Calculated properties

rhombohedral Sb (space group R-3m); DFT (r2SCAN); V/N: 32 Å³/atom [experiment: volume 29.96 Å³/atom (4 K, diffraction)]
KNa₂SbS₄ (space group I4̄2m); r2SCAN+rVV10; formation energy from the elements: -1.0 eV per atom
marcasite-type RuP₂; PBEsol, quasi-harmonic to first order; average linear thermal expansion coefficient at 300 K (PBEsol): 4.9 ppm/K; Grüneisen γ (PBEsol, 300 K): 1.23; a-axis thermal expansion coefficient at 300 K (PBEsol): 6.3 ppm/K; PBEsol linear thermal expansion coefficient along the b axis at 300 K: 5.2 ppm/K; αc (300 K, PBEsol): 3.1 ppm/K
SbBr₄Cl (space group P1̄), gap: HSE06, wavelength: 589, thickness: 500; r2SCAN+D4 with independent particles and HSE06's gap, where absorption reaches 1 per μm (remark: by direct transitions alone, 0.09 eV above the indirect gap); photon energy at α = 1 × 10⁴ cm⁻¹: 1.96 eV
LiCuPtO2 (space group Cmcm); DFT (r2SCAN); magnetic moment: 0.0 μB/atom
FeHfTe (space group F-43m); DFT-PBE; magnetic moment: 0.0 μB/atom
ordered Mg₀.₅Zn₀.₅SnO₃ (space group Pm), 1 + 1 superlattice; SevenNet-0+D3(BJ) (machine-learned potential); Voigt–Reuss–Hill shear modulus: 42.59 GPa; VRH Young's modulus: 117.1 GPa; ν (Hill average): 0.375; longitudinal sound velocity vl (polycrystalline): 6.023 km/s; transverse acoustic velocity vT in polycrystalline form: 2.694 km/s; Debye temperature ΘD from the average sound velocity: 395.5 K
HfTa₈ (space group I4/mmm); DFT (r2SCAN); a* (redness/greenness): 14; CIELAB b*: 1; lowest principal plasma energy: 4.38 eV; reflectance at 633 nm: 58 %